Simulation summary

| formula | symmetry | case | method | remark | result | expt. |
|---|---|---|---|---|---|---|
| RuMo2Se4 | P-1 | Br on Se's site, site 2i at 0.28 0.79 0.78, in the growth that favours it most | r2SCAN with HSE06 band edges | - | ΔH$_f$ (E$_F$ = E$_{VBM}$ + E$_g$/2) 0.43 eV | - |
| SnYZr | P4/nmm | - | r2SCAN | - | total magnetic moment per atom 0.05 μB per atom | - |
| MgCoIrGa | F-43m | - | r2SCAN | - | total magnetic moment per atom 0.00 μB per atom | - |
| Ga$_6$Nd | P4/nbm | - | r2SCAN | - | ε$_1$ at 633 nm 0.99; imaginary permittivity ε″ at 633 nm 37 | - |
| La$_2$OS$_2$ | Pnma | at a temperature of 300 K | r2SCAN | - | lattice thermal conductivity along the a axis 1.5 W/(m K); b-direction phonon thermal conductivity k$_{ph}$ 5.0 W/(m K); lattice part of the thermal conductivity along c 2.8 W/(m K) | - |
| CrO$_2$Sn | P6$_3$/mmc | two-up, two-down spin sequence | LDA | - | total magnetic moment per atom 0.00 μB per atom | - |
| Sc2Pt3Ge2 | Pbam | - | r2SCAN | - | number of 3d electrons per scandium atom in filled states 1.9; occupied Sc 3d band centre relative to E$_F$ -2.63 eV; number of 5d electrons per platinum atom in filled states 8.9; occupied Pt 5d band centre relative to E$_F$ -4.01 eV; number of 4s electrons per germanium atom in filled states 1.4; occupied Ge 4s band centre relative to E$_F$ -9.81 eV | - |
| Fe4OF7 | P21 | - | r2SCAN+U | - | volume per atom 11.9 A^3/atom | - |
| CuNi$_2$Sc$_3$Zn$_3$ | P-62m | - | r2SCAN | - | unscreened Drude ħω_p 4.51 eV; minimum unscreened plasma energy over polarizations 3.90 eV; lowest bulk plasmon energy 13.40 eV; plasmonic FOM (−Re ε/Im ε) at 633 nm 0.03; solar absorptance at zero transmittance 36 %; fraction of daylight transmitted by a 10-nm-thick film 23 % | - |
| Al$_5$Na$_{17}$O$_{16}$ | Cm | - | r2SCAN | - | E_above_hull 0.0 meV/atom; cohesive energy 4.32 eV per atom; calculated density 2.58 g/cm3 | - |
| Au$_4$CeSi$_2$ | Cmmm | - | r2SCAN | - | calculated density 12.4 g/cm3 | - |
| O$_4$Sr$_3$Zn | Cmmm | free holes | HSE06+SOC | - | S (600 K, doping 1e+18 cm⁻³) 787 μV K⁻¹; S (600 K, doping 1e+19 cm⁻³) 589 μV K⁻¹; S (600 K, doping 1e+20 cm⁻³) 393 μV K⁻¹; S (600 K, doping 1e+21 cm⁻³) 212 μV K⁻¹ | - |
| sodium zinc arsenate | I-4 | +2% [100] uniaxial strain, lateral dimensions fixed | PBEsol | - | total (electronic + ionic) dielectric constant 7.5 | - |
| AsCuGeS | R3m | N on the S site (NS), at the allowed chemical potentials that minimize its formation energy | r2SCAN with HSE06 band edges | - | ΔH$_f$ (E$_F$ = E$_{VBM}$ + E$_g$/2) 2.41 eV | - |
| Al$_3$InLa$_2$ | Fmmm | - | r2SCAN | - | shortest Al–Al distance 2.56 Å; nearest-neighbour In–Al distance 2.67 Å; nearest-neighbour La–Al distance 3.41 Å; nearest-neighbour La–In distance 3.45 Å | - |
| Cu$_3$In$_6$SiTe$_{13}$Tl | R3 | - | r2SCAN+rVV10 | - | compression modulus 29 GPa | - |
| cubic AgCl (100) deposited on monoclinic InGa$_3$N$_4$ (010) [wurtzite (11-20)] | - | - | r2SCAN+rVV10 with HSE06 band edges | - | ΔE$_v$ (AgCl relative to InGa$_3$N$_4$) -0.396 eV; ΔE$_c$ (AgCl relative to InGa$_3$N$_4$) -0.225 eV | - |
| Mn3OCl5 | P-1 | - | r2SCAN+U+rVV10 | - | nearest-neighbour Mn–O distance 1.94 Å; nearest-neighbour Mn–Cl distance 2.42 Å | - |
| BFe$_4$La | P6/mmm | - | r2SCAN | - | perceptual lightness L* 79; a* value -1; b* 2; chroma in the CIE L*a*b* colour space 2 | - |
| AuF$_5$Rb$_2$ | P4/mmm | - | r2SCAN+SOC | - | spin splitting of the valence band 0.00 meV; valence-band spin-splitting coefficient α 0.00 eV Å; conduction-band spin splitting 0.00 meV; linear spin-splitting coefficient of the conduction band 0.00 eV Å | - |
| orthorhombic Sb2Se3 | Pnma | - | PBEsol | - | volume per atom 26.6 A^3/atom | volume = 27.09 Å³/atom (diffraction) |
| BaPtAuBiSb | P21/m | - | MVS | - | N(E) within ~0.2 eV of E$_F$ 0.344 states/eV per atom | - |
| cubic LaMg (100)/cubic HfPdSn (100) contact | - | - | r2SCAN+rVV10 with HSE06 band edges | this method failed a lab check: a barrier's change between two metals on one substrate | electron injection barrier 0.15 eV; hole injection barrier 0.43 eV | - |
| Mn$_6$Si$_6$Y | P6/mmm | - | r2SCAN | - | formation enthalpy -0.40 eV per atom | - |